DFT results

monoclinic La₂AgP₂O (C2/m), at a temperature of 600 K by r²SCAN → median mean free path (MFP) of heat-conducting phonons 15 nm, median group speed of heat-conducting phonon modes 2.3 km/s, median heat-carrier lifetime 5.4 ps
rock salt CaS (Fm3̄m), free carriers (electrons) by r2SCAN with spin–orbit coupling → Seebeck coefficient α for a doping density of 1e+18/cm³ at 600 K -592 uV/K, Seebeck coefficient α for a doping density of 1e+19/cm³ at 600 K -395 uV/K, Seebeck coefficient α for a doping density of 1e+20/cm³ at 600 K -205 uV/K, Seebeck coefficient α for a doping density of 1e+21/cm³ at 600 K -65 uV/K
monoclinic BaPtV₂O₈ (C2/m) by r²SCAN → V quadrupolar coupling magnitude 0.895 MHz, highest nuclear quadrupole resonance frequency of vanadium 0.180 MHz
Ca3MgO4 (Cmmm) by derived from diffusion Monte Carlo on cohesion (with LDA's fixed nodes) and from the RPA on formation and cohesion (on r2SCAN's orbitals) → RPA underestimate of E_coh 0.29 eV atom⁻¹
monoclinic Li₂CrZr₂S₆ (C2/m) by r²SCAN → DOS at E_F 0.26 per eV per atom
orthorhombic FePO₄ (Imma), (110)-oriented surface by r2SCAN+U → γ_surf 0.89 J/m2
AgPd(SO4)2 (C2/m), at 300 K by r²SCAN → wavenumber below which vibrational modes carry 90% of the heat current 216 cm⁻¹
orthorhombic Sr₃Ga₂Sn₃ (Cmcm) by r²SCAN → intensity reflection coefficient at 450 nm 56 %, intensity reflection coefficient at 550 nm 53 %, intensity reflection coefficient at 633 nm 49 %, intensity reflection coefficient at 650 nm 49 %
tetragonal Al₂CS (P4̄m2), substitutional Mg impurity at the Al site (Mg_{Al}) by DD-RSH-CAM → E(0/1-) - E_VBM 1.13 eV, E_CBM - E(0/1-) 0.40 eV
tetragonal Ti₂Co (I4/mmm), +2.4% uniaxial strain parallel to [110] by GGA-PBEsol → V/N 13.9 Å³ per atom [experimental value: unstrained Ti2Co (Fd-3m): volume 12.70 Å³/atom (diffraction)]
monoclinic LiBaUN₃ (P2₁/m) by r²SCAN → minimum lithium–nitrogen bond distance d_min 1.94 Å, minimum uranium–nitrogen bond distance d_min 1.98 Å, minimum barium–nitrogen bond distance d_min 2.75 Å
Ba2MoO3F4 (Cc) by r²SCAN → minimum molybdenum–oxygen bond distance d_min 1.73 Å, minimum molybdenum–fluorine bond distance d_min 2.08 Å, minimum barium–fluorine bond distance d_min 2.60 Å